HHfIO (R-3m, #166)
functional: r2SCAN+D3(BJ)
remark: doubtful: two programs disagree under rVV10; without LO-TO splitting
highest phonon wavenumber at q = 0 (without LO–TO splitting): 1277 cm⁻¹

Cl₆GeKLi (F-43m, #216)
functional: LDA+SOC
remark: without LO-TO splitting
highest phonon wavenumber at q = 0 (without LO–TO splitting): 332 cm⁻¹

Cu₂MnO₆Te (R3, #146)
functional: r2SCAN+U
remark: has imaginary modes; without LO-TO splitting
highest phonon wavenumber at q = 0 (without LO–TO splitting): 637 cm⁻¹

Ag₂AuMnS₄ (I-42m, #121), (001) plane strained biaxially by -0.5%
functional: r2SCAN meta-GGA
remark: without LO-TO splitting
highest phonon wavenumber at q = 0 (without LO–TO splitting): 358 cm⁻¹

CaO₉Zr₄ (C2/m, #12)
functional: r2SCAN meta-GGA
remark: has imaginary modes; without LO-TO splitting
highest phonon wavenumber at q = 0 (without LO–TO splitting): 716 cm⁻¹

SiCl3 (R-3), at 8 GPa
functional: PET-OMAD-S+D3(BJ) (machine-learned potential)
remark: without LO-TO splitting
highest phonon wavenumber at q = 0 (without LO–TO splitting): 662 cm⁻¹

V2AlC MAX phase (P63/mmc)
functional: MACE-MPA-0 (machine-learned potential)
remark: without LO-TO splitting
highest phonon wavenumber at q = 0 (without LO–TO splitting): 532 cm⁻¹

FER-type zeolite O₂Si (Immm, #71)
functional: r2SCAN meta-GGA
remark: has imaginary modes; without LO-TO splitting
highest phonon wavenumber at q = 0 (without LO–TO splitting): 1269 cm⁻¹
experiment: O2Si (rutile (stishovite), P42/mnm): highest zone-centre phonon = 967 cm⁻¹ (Raman scattering)

PdPt₃ (I4/mmm, #139), (001) plane strained biaxially by -1.5%
functional: PET-OMAD-S (machine-learned potential)
remark: without LO-TO splitting
highest phonon wavenumber at q = 0 (without LO–TO splitting): 208 cm⁻¹

Zr2InAl (P4/mmm), -0.5% biaxial strain in the (100) plane
functional: r2SCAN meta-GGA
remark: without LO-TO splitting
highest phonon wavenumber at q = 0 (without LO–TO splitting): 310 cm⁻¹

CdI₄Na₂ (Cmmm, #65)
functional: DFT (PBEsol)
remark: without LO-TO splitting
highest phonon wavenumber at q = 0 (without LO–TO splitting): 169 cm⁻¹

Co₅PtTaTi (Pmm2, #25)
functional: HSE06 hybrid DFT
remark: without LO-TO splitting
highest phonon wavenumber at q = 0 (without LO–TO splitting): 305 cm⁻¹